{"formula": "Hf4Ir7Ga6", "sg": "Im-3m, No. 229", "xc": "r²SCAN", "field gradient Vzz (Hf) [×10²¹ V/m²]": 35.9, "field gradient's asymmetry (Hf)": 0.00, "quadrupole coupling size (Hf) [MHz]": 2928, "highest NQR line (Hf) [MHz]": 627, "field gradient Vzz (Ga) [×10²¹ V/m²]": -3.27, "field gradient's asymmetry (Ga)": 0.00}
{"formula": "CaSn2P2", "sg": "P63/mmc, No. 194", "xc": "r2SCAN+rVV10", "field gradient Vzz (P) [×10²¹ V/m²]": -1.80, "field gradient's asymmetry (P)": 0.00}
{"formula": "AgIn5Te4Se4", "sg": "P-42m, No. 111", "xc": "r2SCAN+rVV10 shifted to the HSE06 gap", "refractive index at long wavelengths": 2.90, "electronic permittivity": 8.39, "refractive index at 589 nm": 3.23, "birefringence at long wavelengths": 0.035, "birefringence at 589 nm": 0.181, "onset of direct absorption at 1 per μm [eV]": 0.94}
{"formula": "C10H10Cl4N2Pt", "sg": "C2/m, No. 12", "case": "P = 3 GPa", "xc": "r2SCAN+D3(BJ)", "lowest optical phonon at the zone centre (negative if imaginary) [cm⁻¹]": 67.30}
{"formula": "a-Ti10.6Zr9.6Hf8.9La5.1O65.8", "xc": "r2SCAN+rVV10", "remark": "a learned potential made the glass", "density [g/cm³]": 6.154, "Young's modulus [GPa]": 112.954, "mean coordination of the cations": 6.301, "mean bond length [Å]": 2.134, "formation energy [eV/atom]": -3.597}
{"formula": "CaPd2AsP", "sg": "I4/mmm, No. 139", "xc": "r²SCAN", "absorption of a small sphere in water (400 to 700 nm) [μm²/μm³]": 27, "absorption of a small sphere in water (700 to 1350 nm) [μm²/μm³]": 6.0}
{"formula": "SrCa2CdBr8", "sg": "P2/m, No. 10", "xc": "r2SCAN+SOC", "valence spin splitting [meV]": 0.00, "valence spin splitting coefficient α [eV Å]": 0.00, "conduction spin splitting [meV]": 0.00, "conduction spin splitting coefficient α [eV Å]": 0.00}
{"formula": "monoclinic diarsenic triselenide", "sg": "P21/c, No. 14", "case": "selenium self-interstitial (Se_i)", "xc": "r2SCAN+rVV10 with HSE06 band edges", "zero phonon line (electron capture at charge +2) [eV]": 1.15, "relaxation energy (electron capture at charge +2) [eV]": 0.34, "emission peak if radiative (electron capture at charge +2) [eV]": 0.81, "emission width at 300 K (electron capture at charge +2) [eV]": 0.31}
{"formula": "Sr3AsP", "sg": "P21/c, No. 14", "case": "T = 300 K", "xc": "r2SCAN+rVV10", "lattice thermal conductivity [W/(m K)]": 1.5, "isotopically pure lattice thermal conductivity [W/(m K)]": 1.5, "lattice thermal conductivity in 100 nm grains [W/(m K)]": 1.2, "lattice thermal diffusivity [mm²/s]": 1.2, "isochoric heat capacity [MJ/(m³ K)]": 1.27, "heat capacity weighted anharmonic linewidth percent of frequency": 2.2}
{"formula": "RbSc5Te8", "sg": "C2/m, No. 12", "xc": "HSE", "computed least direct gap [eV]": 1.23, "computed band gap with spin-orbit coupling [eV]": 0.77, "density [g/cm³]": 4.94, "energy above competing phases [meV/atom]": -8}
{"formula": "MgHfNi2Bi2", "sg": "I-42d", "case": "electrons", "xc": "r2SCAN+SOC", "remark": "The undoped crystal's own electrons and holes change the coefficient by 10 μV/K or more up to 10¹⁸ per cm³ at 300 K, up to 10²⁰ at 600 K and up to 10²⁰ at 900 K, and the second set's often at heavier doping and lower temperature too. Those values, of which some even have their sign reversed, hang on the gap, and on giving electrons and holes the same relaxation time. HSE06 gives these bands a gap of 0.26 eV", "Seebeck coefficient at 300 K (doping 1e+18 per cm³) [μV/K]": -350, "Seebeck coefficient at 300 K (doping 1e+19 per cm³) [μV/K]": -407, "Seebeck coefficient at 300 K (doping 1e+20 per cm³) [μV/K]": -224, "Seebeck coefficient at 300 K (doping 1e+21 per cm³) [μV/K]": -78}
{"formula": "V2CrGa2", "sg": "C2/m, No. 12", "xc": "r²SCAN", "nearest neighbours (V–V) [Å]": 2.50, "nearest neighbours (Cr–Ga) [Å]": 2.53, "nearest neighbours (V–Cr) [Å]": 2.57}
{"formula": "ScRh3(110) [Pm-3m] on a ScAlN2(110) [Pmc21] [wurtzite (10-10)] substrate", "xc": "r2SCAN+rVV10", "remark": "this method failed a lab check: work of separation", "work of separation [J/m²]": 2.81}
{"formula": "ordered Mg0.5Cd0.5Be2Te3", "sg": "P3m1, No. 156", "xc": "GGA-PBEsol", "lowest optical phonon at the zone centre (negative if imaginary) [cm⁻¹]": 23.58}
{"formula": "Mg3TeSe2", "sg": "Cc, No. 9", "xc": "strained cells' levels (r2SCAN, without spin-orbit coupling)", "holes' deformation potential [eV]": 2.2}
{"formula": "Tb2Te4O11", "sg": "C2/c, No. 15", "case": "T = 600 K", "xc": "r²SCAN", "frequency below which heat is carried in 100 nm grains (50%) [cm-1]": 47, "frequency below which heat is carried in 100 nm grains (90%) [cm-1]": 227}
{"formula": "Lu2SiO5", "sg": "I41/amd", "case": "on the lattice of Sc2SiO5", "lab value": "unstrained Lu2SiO5 (C2/c): optical gap 6.6 eV (8 K)", "xc": "HISS+SOC", "computed band gap [eV]": 5.51}
{"formula": "NaBaCeCl6", "sg": "P-31c, No. 163", "xc": "HSE", "computed band gap [eV]": 4.84}
{"formula": "BaBS3", "sg": "P21/c, No. 14", "xc": "TASK", "computed band gap [eV]": 3.29}
{"formula": "Pb2PaMoO6", "sg": "C2/m, No. 12", "xc": "r2SCAN+U", "Curie Weiss temperature [K]": -45}
{"formula": "Ta2O3Br3", "sg": "Amm2, No. 38", "case": "gap: G0W0, wavelength: 421, thickness: 500", "xc": "r²SCAN", "computed Kane energy of the transition across the least direct gap [eV]": 0.00}
{"formula": "CsCl-type MnRh", "xc": "r2SCAN, from the optical spectrum", "plasma energy of the free electrons [eV]": 3.85}
{"formula": "Tl8HgO4", "sg": "C2/m, No. 12", "xc": "r2SCAN+rVV10", "absorption of a small sphere in water (400 to 700 nm) [μm²/μm³]": 13, "absorption of a small sphere in water (700 to 1350 nm) [μm²/μm³]": 3.8}
{"formula": "LuMo5", "sg": "P4/mmm", "case": "+1% uniaxial strain along [100]", "xc": "HSE", "volume [Å³/atom]": 16.9}
{"formula": "Pd6AuSb2", "sg": "C2/m, No. 12", "case": "(010) slab, 4.1 Å thick film", "xc": "GGA-PBEsol", "density of states within about 0.2 eV of the Fermi level [states/eV per atom]": 0.566}
{"formula": "Mg4Al3", "sg": "P63/m, No. 176", "xc": "r²SCAN", "reflectance (450 nm) [%]": 88, "reflectance (550 nm) [%]": 88, "reflectance (633 nm) [%]": 88, "reflectance (650 nm) [%]": 89}
{"formula": "La3IrGe3", "sg": "C2/m, No. 12", "xc": "r²SCAN", "states at Fermi level with spin-orbit coupling [per eV per atom]": 0.65}
{"formula": "CaCoHf2N4", "sg": "Cmcm, No. 63", "xc": "r²SCAN", "energy above hull [meV/atom]": 53, "cohesive energy [eV/atom]": 6.25, "density [g/cm³]": 8.71, "formation energy with spin-orbit coupling [eV/atom]": -1.407}
{"formula": "Tl6TeO6", "sg": "R-3, No. 148", "xc": "r²SCAN", "electrons per atom (filled shells, Te 5p)": 1.3, "band centre from the valence band top (filled shells, Te 5p) [eV]": -5.08, "electrons per atom (filled shells, O 2p)": 4.9, "band centre from the valence band top (filled shells, O 2p) [eV]": -2.38}
{"formula": "Mg3In4Sn", "sg": "C2/m", "xc": "r²SCAN", "absorption of a small sphere in water (400 to 700 nm) [μm²/μm³]": 5.0, "absorption of a small sphere in water (700 to 1350 nm) [μm²/μm³]": 1.5}
{"formula": "BaHfSe3", "sg": "Cmcm, No. 63", "xc": "r2SCAN+rVV10", "mean Bader basin volume (Ba) [Å³]": 28.8, "mean Bader basin volume (Hf) [Å³]": 13.0, "mean Bader basin volume (Se) [Å³]": 34.8}
{"formula": "α-Al2O3", "sg": "R-3c", "case": "Hf on Al's site next to interstitial H", "xc": "r²SCAN", "transition level above valence band (+2/0) [eV]": 3.37, "transition level above valence band (0/-1) [eV]": 6.79, "transition level above valence band (-1/-2) [eV]": 7.27}